Simulation summary

r²SCAN+rVV10 predicts that Hf₀.₇₆Si₀.₁₇Al₀.₀₇O₀.₇₈₆N₀.₇₈₆ glass (remark: a learned potential made the glass) has a mass density of 8.60 g/cc.
r²SCAN+U gives Ca₂FeRhO₆ in P2₁/c a magnetization M of 0.0 μ_B/atom.
r²SCAN+rVV10 with HSE06 band edges predicts that the orthorhombic ScSi(001)/orthorhombic AlGaN₂(010) [wurtzite (10-10)] contact (remark: this method failed a lab check: a barrier's change between two metals on one substrate) has an n-type barrier height of 1.65 eV and a p-type barrier height of 2.74 eV.
r2SCAN gives CaPd2Al9 in I41/amd an electric field gradient Vzz at Ca of -0.53 ×10²¹ V/m², a ηQ(Ca) of 0.00, a Ca quadrupolar coupling constant CQ (absolute value) of 0.526 MHz, a Ca NQR frequency ν_NQR (highest line) of 0.113 MHz, an electric field gradient Vzz at Pd of 1.78 ×10²¹ V/m² and a ηQ(Pd) of 0.48.
r2SCAN gives Sc₅ZrRu₄ in P4/mmm an orbital-resolved DOS at EF for Sc 3d (eV⁻¹ per Sc atom) of 0.46, an orbital-resolved DOS at EF for Zr 4d (eV⁻¹ per Zr atom) of 1.55 and an orbital-resolved DOS at EF for Ru 4d (eV⁻¹ per Ru atom) of 0.39.
HSE06 gives BaNiRuP₂ in I-4m2 a magnitude of the largest Ni magnetic moment within atomic spheres of 0.47 μB and a magnitude of the largest Ru magnetic moment within atomic spheres of 0.18 μB.
r2SCAN predicts that ZrAgGa₂ in P4/mmm (+3% biaxial strain in (001), no Poisson relaxation) has a min. optical phonon freq. at Γ (imag. as negative) of 81.87 cm⁻¹.
r2SCAN predicts that YPd₃Au₂ in Cmmm has an orbital-resolved DOS at EF for Y 4d (eV⁻¹ per Y atom) of 0.31, an orbital-resolved DOS at EF for Pd 4d (eV⁻¹ per Pd atom) of 0.16 and an orbital-resolved DOS at EF for Au 5d (eV⁻¹ per Au atom) of 0.081.
MS2 predicts that Ti2SiGe3 in P3m1 (remark: doubtful: it includes the strain energy of another functional's geometry) has a ΔHf of 0.4 eV atom⁻¹.
r2SCAN predicts that Ta2Mo in I4/mmm has a reflectance at 450 nm of 52 %, a reflectance at 550 nm of 53 %, a reflectance at 633 nm of 55 % and a reflectance at 650 nm of 55 %.
PET-OMAD-S (machine-learned potential) predicts that BaZn2N2 in P-3m1 has a min. optical phonon freq. at Γ (imag. as negative) of 93.78 cm⁻¹.
In experiments on SrPbO3 (Pnma), the formation enthalpy is -949.4 kJ/mol, or -1.968 eV/atom (powder, 298.15 K, isoperibol solution calorimetry in 6M HCl). SCAN predicts that orthorhombic perovskite SrPbO₃ has a ΔHf of -1.9 eV atom⁻¹.
r2SCAN predicts that La₃MgP₂N₆ in P-3m1 has an unscreened plasma energy of the conduction electrons of 1.77 eV, a minimum unscreened plasma energy over polarizations of 0.74 eV, a ħω of the lowest plasmon of 1.47 eV, a width of the transparent region above the plasmon frequency of 0.90 eV, a fraction of incident sunlight absorbed by an opaque specimen of 74 % and a T_lum (film thickness 10 nm) of 77 %.
r²SCAN+rVV10 gives Cs₂Yb₂BiAs in P4mm a ΔHf of -0.9 eV atom⁻¹.
HSE06 predicts that CdInGaSe₂Te₂ in C2 (under 4 GPa pressure) has a calculated E_gap of 1.9 eV.
HSE06 gives a V_P center in Sr₃Al₂P₄ in C2/c (Wyckoff position 8f (0.16, 0.08, 0.58)) a (−1/0) acceptor level above the valence band of 1.69 eV and a (−1/0) acceptor level below the conduction band of 0.29 eV.